TlBO2 [P41] by r2SCAN -> gap slope with pressure -35.5 meV/GPa, computed gap slope with log volume 0.67 eV, computed least direct gap slope with log volume 0.67 eV, hydrostatic bulk modulus 18.8 GPa
calcium indium selenide CaIn2Se4 [Cccm, #66] by r2SCAN+rVV10 -> gap slope with pressure -54.1 meV/GPa, computed gap slope with log volume 1.95 eV, computed least direct gap slope with log volume -1.02 eV, hydrostatic bulk modulus 36.1 GPa
CaBiO(PO4) [P-1, #2] by r2SCAN -> gap slope with pressure 10.3 meV/GPa, computed gap slope with log volume -0.55 eV, computed least direct gap slope with log volume -0.17 eV, hydrostatic bulk modulus 53.0 GPa
Sr3Ga3Ge2TaO14 [P321, #150] by r2SCAN -> gap slope with pressure 47.1 meV/GPa, computed gap slope with log volume -4.77 eV, computed least direct gap slope with log volume -4.22 eV, hydrostatic bulk modulus 101 GPa
Li2CdSiO4 [Pnma, #62] by r2SCAN -> gap slope with pressure 25.7 meV/GPa, computed gap slope with log volume -2.12 eV, computed least direct gap slope with log volume -3.65 eV, hydrostatic bulk modulus 82.4 GPa
lanthanum ammonium sulfate [P21/m, #11] by r2SCAN -> gap slope with pressure 78.6 meV/GPa, computed gap slope with log volume -3.30 eV, computed least direct gap slope with log volume -3.38 eV, hydrostatic bulk modulus 42.0 GPa
Sm2Te3 [Pnma] by r2SCAN+rVV10 (remark: 4f levels left out) -> gap slope with pressure -55.6 meV/GPa, computed gap slope with log volume 3.12 eV, computed least direct gap slope with log volume 3.12 eV, hydrostatic bulk modulus 56.2 GPa
Ca4EuO(BO3)3 [Cm] by r2SCAN -> gap slope with pressure 6.2 meV/GPa, computed gap slope with log volume -0.65 eV, computed least direct gap slope with log volume -1.05 eV, log moment slope with log volume 0.12, hydrostatic bulk modulus 105 GPa
C22H20CuN4O6 [P-1] by r2SCAN+rVV10 -> gap slope with pressure -33.1 meV/GPa, computed gap slope with log volume 0.42 eV, computed least direct gap slope with log volume 0.06 eV, hydrostatic bulk modulus 12.7 GPa
copper gallium chloride CuGaCl4 [P-42c, #112] by r2SCAN -> gap slope with pressure 66.8 meV/GPa, computed gap slope with log volume -0.86 eV, computed least direct gap slope with log volume -1.01 eV, hydrostatic bulk modulus 12.9 GPa
Rb10Se4S [I4/m, #87] by r2SCAN+rVV10 -> gap slope with pressure 105 meV/GPa, computed gap slope with log volume -1.77 eV, computed least direct gap slope with log volume -1.89 eV, hydrostatic bulk modulus 16.8 GPa
4H-zinc(II) selenide by r2SCAN -> gap slope with pressure 66.2 meV/GPa, computed gap slope with log volume -4.30 eV, computed least direct gap slope with log volume -4.30 eV, hydrostatic bulk modulus 65.0 GPa [experiment: ZnSe (zincblende, F-43m): pressure slope of the gap = 70 meV/GPa (direct gap), bulk modulus = 60 GPa]
C16H24Mn2N2O10 [P-1, #2] by r2SCAN+rVV10 -> gap slope with pressure -52.8 meV/GPa, computed gap slope with log volume 1.14 eV, computed least direct gap slope with log volume 1.06 eV, log moment slope with log volume 0.06, hydrostatic bulk modulus 21.6 GPa
platinum dinitrate [P21/c, #14] by r2SCAN+rVV10 -> gap slope with pressure -71.2 meV/GPa, computed gap slope with log volume 1.93 eV, computed least direct gap slope with log volume 1.86 eV, hydrostatic bulk modulus 27.1 GPa
lead fluoride iodide [P4/nmm, #129] by r2SCAN+rVV10 -> gap slope with pressure -204 meV/GPa, computed gap slope with log volume 4.50 eV, computed least direct gap slope with log volume 4.50 eV, hydrostatic bulk modulus 22.0 GPa
rubidium iron selenide RbFe2Se3 [Cmcm, #63] by r2SCAN+rVV10 -> gap slope with pressure -56.4 meV/GPa, computed gap slope with log volume 1.21 eV, computed least direct gap slope with log volume 1.18 eV, log moment slope with log volume 0.21, hydrostatic bulk modulus 21.5 GPa
K2Ti(IO3)6 [R-3] by r2SCAN -> gap slope with pressure -27.9 meV/GPa, computed gap slope with log volume 0.78 eV, computed least direct gap slope with log volume 0.42 eV, hydrostatic bulk modulus 28.1 GPa
CaAl2GeO6 [R-3] by r2SCAN -> gap slope with pressure 64.8 meV/GPa, computed gap slope with log volume -8.21 eV, computed least direct gap slope with log volume -7.89 eV, hydrostatic bulk modulus 127 GPa
Zn5TeSe4 [R3m, #160] by r2SCAN -> gap slope with pressure 46.4 meV/GPa, computed gap slope with log volume -2.84 eV, computed least direct gap slope with log volume -2.84 eV, hydrostatic bulk modulus 61.2 GPa
CoTeO3 [Pnma] by r2SCAN+U -> gap slope with pressure -5.6 meV/GPa, computed gap slope with log volume 0.56 eV, computed least direct gap slope with log volume 0.56 eV, log moment slope with log volume 0.07, hydrostatic bulk modulus 99.9 GPa
Ga2SbTe4 [P4/nnc] by r2SCAN+rVV10 -> gap slope with pressure -85.0 meV/GPa, computed gap slope with log volume 1.87 eV, computed least direct gap slope with log volume 1.98 eV, hydrostatic bulk modulus 22.0 GPa
vanadium(IV) oxide [P-1, #2] by r2SCAN+U -> gap slope with pressure 1.8 meV/GPa, computed gap slope with log volume -0.16 eV, computed least direct gap slope with log volume 0.48 eV, log moment slope with log volume 0.16, hydrostatic bulk modulus 88.0 GPa [experiment: VO2 (monoclinic M1, P21/c): bulk modulus = 213 GPa (300 K, high-pressure powder XRD)]
C12H20Si2 [C2221] by r2SCAN+rVV10 -> gap slope with pressure 256 meV/GPa, computed gap slope with log volume -2.36 eV, computed least direct gap slope with log volume -2.39 eV, hydrostatic bulk modulus 9.2 GPa
strontium platinum tungsten oxide SrPtWO6 [P312, #149] by r2SCAN -> gap slope with pressure 5.8 meV/GPa, computed gap slope with log volume -0.55 eV, computed least direct gap slope with log volume -0.58 eV, hydrostatic bulk modulus 93.9 GPa